First-principles data

orthorhombic NiBa2Si3 (Fmmm) by r²SCAN (remark: metallic, and in good metals electrons carry most of the heat) -> bulk over shear modulus 1.64, longitudinal sound speed 4.86 km/s, transverse sound speed 2.82 km/s, mean sound speed 3.13 km/s, Debye temperature 320 K, minimum lattice thermal conductivity 0.69 W/(m K)
tetragonal LaOF(001)/single-layer MoS2 by r2SCAN+rVV10 (remark: this method missed its lab check) -> static permittivity of the film along the normal 10.7
monoclinic La3Ge2S8I (C2/c) by r2SCAN+rVV10 -> electrons per atom (filled shells, S 3p) 4.6, band centre from the valence band top (filled shells, S 3p) -2.16 eV, electrons per atom (filled shells, I 5p) 5.3, band centre from the valence band top (filled shells, I 5p) -1.24 eV
wakefieldite (VYO4), (1 0 0) facet, top layer O, then YVO2, from the bulk band edges by r²SCAN -> surface electron affinity 4.6 eV
amorphous Sc2O3, Br on O's site, mean over sites by HSE (remark: this method failed its lab check; a learned potential made the glass) -> transition level above valence band (+1/0) 4.69 eV, transition level below conduction band (+1/0) 0.79 eV, transition level above valence band (0/-1) 5.12 eV, transition level below conduction band (0/-1) 0.36 eV
orthorhombic RbPO3 (1 1 1) surface (Cmcm) by r²SCAN (remark: perhaps lowered by a distortion) -> surface energy 0.1 J/m²
rhombohedral TiNiBi2O6 (11-20) surface (R3), top layer a half-occupied layer of O, then O, from the bulk band edges by r2SCAN+U -> surface electron affinity 2.9 eV
L12 CrPt3 (Pm-3m) by LAK -> density of states within about 0.2 eV of the Fermi level 1.259 states/eV per atom, mean Fermi velocity 3.267 10⁵ m/s, spin polarisation near the Fermi level 48.98 %, largest spin moment on one atom 3.238 μB [expt.: ordered moment = 2.88 μB (for Cr, polarized neutron diffraction)]